First-principles data

Task: estimate the DFT (r2SCAN) result for Hf7ZrO16 (space group P1).
Answer: lattice thermal conductivity κa at room temperature from r2SCAN BTE calculations 9.38 W/(m K), b-axis κl at room temperature obtained by solving the BTE with the r²SCAN functional 9.23 W/(m K), c-axis phonon thermal conductivity κph at room temperature (Boltzmann transport equation, r²SCAN meta-GGA) 8.26 W/(m K), Λ50 at room temperature (phonon BTE, r2SCAN) 61.9 nm, average LTC at room temperature excluding isotope scattering, from r2SCAN Boltzmann transport calculations 9.15 W/(m K) and four-phonon (4ph) share of scattering among the phonons responsible for heat transport at room temperature from the Peierls–Boltzmann equation in r2SCAN 2.6 %

Task: estimate the hybrid DFT (HSE06) result for Ba2TmPaS6 (space group P21/c) (remark: 4f levels left out).
Answer: calculated band gap Eg 3.12 eV

Task: estimate the DFT (r2SCAN) result for CuHgF7 (space group P-1).
Answer: rigidity modulus 11 GPa and Young's modulus 28 GPa

Q: What does hybrid DFT (HSE06) give for the NaCl-type barium oxide(100) surface (BaO-terminated, with BaO beneath, from the bulk band edges)?
A: The surface EA is 0.37 eV.
In experiments on BaO (Fm-3m), the surface electron affinity is 0.57 eV (powder, quoted from Tsou and Hensley).

Q: What does r²SCAN+rVV10 give for RbAgTe (space group P63/mmc)?
A: The hole eff. mass (ab plane) is 0.25 m_0 and the m*h,∥c is 3.7 m_0.

Task: estimate the r²SCAN+rVV10 result for RbCaPSe4 (space group P21/m).
Answer: calculated direct gap Eg^dir 2.00 eV

Task: estimate the LDA (VWN) result for GdFe2Si2 (space group I4/mmm).
Answer: average DOS within approximately ±0.2 eV of the Fermi level 0.913 states/eV per atom, spin polarization near EF -1.36 % and largest local spin magnetic moment μ_spin 6.940 μ_B

Q: What does DFT (r2SCAN) give for a neutral Ag vacancy in Ag2RhF6 (space group P42/mnm) (Ag-rich limit)?
A: The ΔEf without atomic relaxation is 1.68 eV and the Δμ_tot is 1 μ_B.

Task: estimate the DFT (r2SCAN) result for ZrMoB3 (space group Cmcm).
Answer: g(EF) 0.24 per eV per atom

Task: estimate the DFT (r2SCAN) result for Sr2P4O12·6H2O (space group P-1).
Answer: Bader partial charge averaged over Sr sites 1.73 e, Bader partial charge averaged over H sites 0.62 e, Bader partial charge averaged over P sites 3.86 e and Bader partial charge averaged over O sites -1.47 e

Q: What does DFT (r2SCAN) give for IrRu3 (space group P63/mmc)?
A: The E_form is -0.06 eV atom⁻¹.

Q: What does DFT (r2SCAN) give for Ba2MnNpS6 (space group C2/m)?
A: The Mn atomic magnetic moment μ(Mn) is 3.87 μ_B and the Np atomic magnetic moment μ(Np) is 2.20 μ_B.

Q: What does DFT (r2SCAN) give for WIr2Zn (space group P4/mmm) (remark: metallic, and in good metals electrons carry most of the heat)?
A: The Pugh's ductility index (B/G) is 1.89, the P-wave velocity VP is 5.02 km s⁻¹, the sound velocity vT (shear mode) is 2.79 km s⁻¹, the Debye sound velocity vD is 3.11 km s⁻¹, the T_Debye is 382 K and the minimal lattice thermal conductivity (k_min) is 1.0 W/(m K).

Task: estimate the DFT (r2SCAN) result for monoclinic Ga2S3 (space group Cc).
Answer: lattice thermal conductivity κa at room temperature from r2SCAN BTE calculations 7.95 W/(m K), b-axis κl at room temperature obtained by solving the BTE with the r²SCAN functional 6.38 W/(m K), c-axis phonon thermal conductivity κph at room temperature (Boltzmann transport equation, r²SCAN meta-GGA) 10.74 W/(m K), Λ50 at room temperature (phonon BTE, r2SCAN) 99.9 nm, average LTC at room temperature excluding isotope scattering, from r2SCAN Boltzmann transport calculations 8.04 W/(m K) and four-phonon (4ph) share of scattering among the phonons responsible for heat transport at room temperature from the Peierls–Boltzmann equation in r2SCAN 11.0 %

Q: What does DFT (r2SCAN) give for AuAgCu (space group I4mm)?
A: The E_form is -0.01 eV atom⁻¹.

Task: estimate the DFT (r2SCAN) result for scandium carbodiimide (space group C2/m).
Answer: effective LO phonon energy ħω_LO 68 meV

Q: What does DFT (PBEsol) give for FeNiPt2 (space group P4/mmm)?
A: The majority-spin plasma energy is 5.3 eV, the Fermi-level DOS of majority-spin electrons is 0.19 per eV per atom, the majority-spin electron–phonon coupling constant λ is 0.13, the transport EPC parameter in the majority spin channel is 0.12, the Drude plasma energy ħω_p in the minority-spin channel is 3.0 eV and the density of states at the Fermi energy in the minority spin channel is 0.68 per eV per atom.

Task: estimate the r²SCAN+D3(BJ) result for Bi2InSbSTe5 (space group Pm) (remark: doubtful: the cell and its end members may not have kept one structure).
Answer: mixing enthalpy with respect to P2/m Bi2Sb2STe5 and P2/m Bi2In2STe5 -10.80 meV/atom

Task: estimate the r²SCAN+rVV10 result for TlBiOSe (space group P4/nmm).
Answer: volume 22.6 Å³ per atom

Q: What does r²SCAN with HSE06 band edges give for Sn on As's site in IrAs3 (space group Im-3) (in the growth that favours it most)?
A: The formation energy ΔEf with the Fermi level at the center of the bandgap is -0.07 eV.

Task: estimate the DFT (r2SCAN) result for CaNiCu (space group Cm).
Answer: ρλ product along the least favorable axis 18.3 ×10⁻¹⁶ Ω m²

Task: estimate the hybrid DFT (HSE06) result for the Li interstitial in rutile titanium dioxide (remark: further charges may be stable).
Answer: zero-phonon line for hole capture in charge state 0 3.16 eV, reorganization energy for hole capture by the q = 0 defect 0.87 eV, average vibrational quantum for hole capture by a center of charge 0 82 meV, Huang–Rhys factor S (lower bound, hole capture, q = 0) 10.7, classical hole capture barrier (q = 0) 1.51 eV and peak emission energy Eem for hole capture at charge 0 (if radiative) 2.29 eV

Q: What does hybrid DFT (HSE06) give for Ag6(PF6)F6 (space group R-3)?
A: The calculated band gap in one spin channel is 3.23 eV.

Task: estimate the DFT (r2SCAN) result for Cs2InF5 (space group P4/mmm).
Answer: E_form -2.97 eV atom⁻¹